Simulation summary

Within r2SCAN with spin-orbit coupling, BiSbB2O6 in Pc is found to have a CBM Rashba splitting parameter calculated with r²SCAN of 0.83 eV Å, a proportion of conduction band edge spin polarization along one axis, r2SCAN meta-GGA of 100 %, a r²SCAN-calculated overall uniaxial share of spin polarisation at the conduction band edge of 97 % and a valley splitting energy at the top of the valence band with the r2SCAN meta-GGA of 0.000 meV. Ti2Sr2BaO7 in I4/mmm (no spin) was studied in DFT-r2SCAN, where its formation energy equals -3.37 eV atom⁻¹. Within PET-MAD-S 1.6 (machine-learned potential), cubic boron arsenide in F-43m (+3.6% uniaxial strain along [111], other dimensions held) is found to have a min. optical phonon freq. at Γ (imag. as negative) of 629.6 cm-1. Within PBE+D3(BJ), an isolated sheet of BiSbS3 in Cm (2 layers) is found to have a cleavage energy E_cl of 0.35 J m-2. Experimentally, unstrained RhNaO2 (R-3m) has a volume of 10.75 Å³/atom (diffraction). O3-RhNaO2 (-0.75% biaxial strain in the (0001) plane) was studied in PET-OMat-S (machine-learned potential), where its atomic volume equals 11.0 Å3/atom. InAl2Sc in P4/mmm was studied in DFT-PBEsol, where its density of states within about 0.4 eV of the Fermi energy equals 0.359 states/eV per atom, its Hill shear modulus equals 57.56 GPa, its aggregate Young's modulus Y (VRH) equals 140.4 GPa, its maximum zone-centre vibrational frequency of the computational cell equals 302.8 cm-1, its alloy formation enthalpy from the Pm-3m parent compounds ScAl3 and ScIn3 equals 44.94 meV atom⁻¹ and its isotropic Poisson ratio (VRH) equals 0.220. rubidium tetrachloromanganate(II) (Rb2MnCl4) in I4/mmm was studied in r2SCAN+U, where its calculated minimum vertical gap between the valence and conduction bands equals 4.76 eV. WV2Ta3Si in Cmm2 was studied in DFT-r2SCAN, where its ρ equals 13.06 g/cm^3, its cohesive energy (E_coh) equals 6.79 eV atom⁻¹ and its electronic density of states at the Fermi level N(E_F) equals 0.95 per eV per atom. TiWO4 in Pmmm (+1.5% biaxial strain in the (100) plane) was studied in PET-OMAD-S (machine-learned potential), where its atomic volume equals 11.0 Å3/atom. Au3NaSe2 in P-3m1 was studied in DFT-HSE06, where its calculated electronic band gap equals 1.57 eV. Within r2SCAN+rVV10, Zn2CaSb2 in P-3m1 is found to have a ρ of 5.48 g/cm^3, a formation energy ΔE_cp relative to the most competing phases of -40 meV atom⁻¹ and a cohesive energy (E_coh) of 2.79 eV atom⁻¹. Na2IF in P4/mmm was studied in DFT (LDA), where its atomic volume equals 23.6 Å3/atom.